Calculated properties

1. ZrTeSe (space group P3m1, trigonal): r2SCAN+rVV10 C11 91.9 GPa, C12 19.8 GPa, C13 9.5 GPa, C33 37.6 GPa, C44 11.9 GPa, C14 -3.4 GPa
2. antiferroelectric KCN: DFT (r2SCAN) optical permittivity ε_opt 2.03, lattice contribution to the permittivity ε_latt 2.41, refraction index 1.42, birefringence 0.102, sub-gap reflectivity R 0.031, αe 4.12 Å³ per formula unit; vs measured: KCN (Fm-3m): refractive index = 1.41 (single crystal, at 589 nm, 298 K)
3. KNa2ScI6 (space group R3): r2SCAN+rVV10 principal component of the electric field gradient at the potassium site 0.174 ×10²¹ V/m², EFG asymmetry parameter η at the K site 0.00, magnitude of the K quadrupole coupling constant 0.254 MHz, highest zero-field quadrupole resonance frequency of the K nuclei 0.127 MHz, principal component of the electric field gradient at the scandium site -0.156 ×10²¹ V/m², EFG asymmetry parameter η at the Sc site 0.00
4. SrNiPtSn2 (space group P4/nmm, tetragonal): PET-OMat-S (machine-learned potential) (remark: without LO-TO splitting) highest Γ-point phonon frequency 202 cm⁻¹
5. Co2Ni (space group I41/amd): DFT (r2SCAN) reflectivity at 450 nm 61 %, reflectivity at 550 nm 60 %, reflectivity at 633 nm 64 %, reflectivity at 650 nm 65 %
6. Ca5Ge3H (space group I4/mcm, tetragonal): DFT (r2SCAN) d ln μ/d ln V of the magnetic moment μ 0.37, bulk modulus B 45.3 GPa
7. VO2(M2) (space group C2/m, monoclinic): r2SCAN+U electron DOS effective mass 0.78 m0, effective density of states at the conduction band edge at 300 K 1.7e+19 per cm³, gap to the next-higher conduction band in the same spin channel 0.08 eV, opposite-spin CB edge relative to the overall CB minimum 0.93 eV, hole effective mass mh* 3.0 m0, DOS effective mass m*_DOS (holes) 4.7 m0
8. ThNi2RuBe2 (space group Cmmm, orthorhombic), (110) surface plane, treated as non-magnetic: DFT (r2SCAN) electron work function 3.09 eV
9. crystalline MoTiC2 on amorphous HfSiO4 with 2 O/nm² between them: DFT (r2SCAN) (remark: a learned potential made the glass; this method failed its lab check) metal gate effective work function 5.596 eV
10. SrCo2Ga2B (space group P4/mmm, tetragonal): DFT (r2SCAN) mean interband ε″ (800–2500 nm) 24
11. KTl2VCl5 (space group Immm): r2SCAN+U+rVV10 shifted to the HSE06 gap n∞ 1.88, optical permittivity ε_opt 3.53, index of refraction n for 589 nm light 1.93, birefringence in the long-wavelength limit 0.074, birefringence at 589 nm 0.087, Abbe number (νd) 24
12. Fe2Rh5Pt5 (space group C2/m, monoclinic): DFT (r2SCAN) average volume per atom 14.2 Å^3/atom
13. AgZn2GaSe4 (space group I-42m, tetragonal), vacancy on the Ag sublattice, optimal growth conditions for forming the defect: r2SCAN with HSE06 band edges formation energy at the VBM for charge state +1 1.06 eV, formation energy at the VBM for charge state 0 1.04 eV, formation energy at the VBM for charge state -1 1.10 eV
14. Nb2Cu (space group Fmmm): hybrid DFT (HSE06) average volume per atom 16.0 Å^3/atom
15. BiCoRhO6 (space group P312, trigonal): r2SCAN+U density of electronic states at εF 0.36 per eV per atom
16. V2CoAl (space group I4/mmm): r2SCAN with spin–orbit coupling local orbital moment on Co for spin quantisation along the c axis 0.033 Bohr magnetons, orbital moment per Co atom (M ∥ a) 0.028 Bohr magnetons
17. BiInS3 (space group P21/m, monoclinic), vacancy on the Bi sublattice, optimal growth conditions for forming the defect: r2SCAN+rVV10 with HSE06 band edges formation energy at the VBM for charge state +3 -0.09 eV, formation energy at the VBM for charge state +2 -0.13 eV, formation energy at the VBM for charge state +1 0.09 eV, formation energy at the VBM for charge state 0 1.82 eV, formation energy at the VBM for charge state -1 2.13 eV, formation energy at the VBM for charge state -2 4.04 eV
18. ordered ZnSn0.5Si0.5P2 (space group I-4, tetragonal), (001) surface plane, top layer a half-occupied layer of P, then ZnSi, from the bulk band edges: hybrid DFT (HSE06) surface electron affinity (EA) 4.20 eV
19. thortveitite-type Sc2Si2O7, temperature: 300: Boltzmann equation in r2SCAN direction-averaged lattice contribution to the thermal conductivity at 300 K from Boltzmann transport theory at the r2SCAN level 10.05 W/m-K, worst-direction phonon thermal conductivity kph at 300 K (Boltzmann transport, r2SCAN) 8.83 W/m-K, κL anisotropy (max/min) at 300 K from the r²SCAN phonon BTE 1.29, mean relative phonon linewidth at 300 K (BTE, r2SCAN) 1.75 %, Wigner coherence term as a fraction of the total lattice thermal conductivity at 300 K (r2SCAN, Boltzmann transport) 4.11 %; vs measured: thermal conductivity = 9.3 W/(m K) (polycrystal, 295 K, steady-state thermoreflectance)
20. Ti6TaV3O22 (space group P1, triclinic): r2SCAN+U ρ_calc 4.78 g/cm^3, energy relative to the most stable decomposition products 43 meV per atom
21. TaRuCu2 (space group I4/mmm, tetragonal): DFT (r2SCAN) Ta 5d partial density of states at the Fermi level per eV per Ta atom 0.61, Ru 4d partial density of states at the Fermi level per eV per Ru atom 0.28, Cu 3d partial density of states at the Fermi level per eV per Cu atom 0.13
22. Ca2Cu(Te2O4F2)(TeO3)2 (space group P-1, triclinic): DFT (r2SCAN) separation of the two highest valence bands in the VBM spin channel 0.49 eV
23. Ba2Al3Si (space group P-6m2): DFT (PBEsol) computed bandgap 0.00 eV
24. K2SrCdSb2 (space group Pmc21): r2SCAN+rVV10 upper-bound estimate of the polarization reversal barrier Eb 100 meV per atom, polar well depth ΔE per atom (upper bound) 58.9 meV per atom, upper limit on the intrinsic ferroelectric switching field Esw 24.3 MV/cm, total-energy difference E(nonpolar reference) − E(polar) 100 meV per atom
25. CaHf5N6 (space group C2/m, monoclinic): DFT (r2SCAN) Ca 3d partial density of states at the Fermi level per eV per Ca atom 0.11, Hf 5d partial density of states at the Fermi level per eV per Hf atom 0.42, N 2p partial density of states at the Fermi level per eV per N atom 0.087
26. Y2Mg2In (space group R-3m, rhombohedral): DFT (r2SCAN) principal component of the electric field gradient at the indium site 18.2 ×10²¹ V/m², EFG asymmetry parameter η at the In site 0.00, magnitude of the In quadrupole coupling constant 340 MHz, highest zero-field quadrupole resonance frequency of the In nuclei 56.6 MHz
27. ordered Ba0.5Ca0.5Mg2Bi2 (space group Cmmm, orthorhombic): BEEF-vdW average volume per atom 32.3 Å^3/atom
28. ordered BaS0.5Te0.5 (space group R-3m, rhombohedral): hybrid DFT (HSE06) computed bandgap 2.36 eV
29. Sc2Ti2CdSb (space group I4mm, tetragonal): BLYP (remark: doubtful: it includes the strain energy of another functional's geometry) formation energy from the elements -0.28 eV per atom
30. Ca6Ge5N2 (space group Pmmn, orthorhombic): DFT (r2SCAN) principal component of the electric field gradient at the nitrogen site -2.22 ×10²¹ V/m², EFG asymmetry parameter η at the N site 0.73, magnitude of the N quadrupole coupling constant 1.10 MHz, highest zero-field quadrupole resonance frequency of the N nuclei 1.02 MHz
31. BiAsSe3 (space group P21/m, monoclinic): r2SCAN+rVV10 (remark: has imaginary modes; without LO-TO splitting) highest Γ-point phonon frequency 246 cm⁻¹
32. Fd-3m YPt2(100) on P42/mbc PdSe(001): r2SCAN+rVV10 (remark: this method failed a lab check: work of separation) interfacial work of separation 2.76 J m⁻²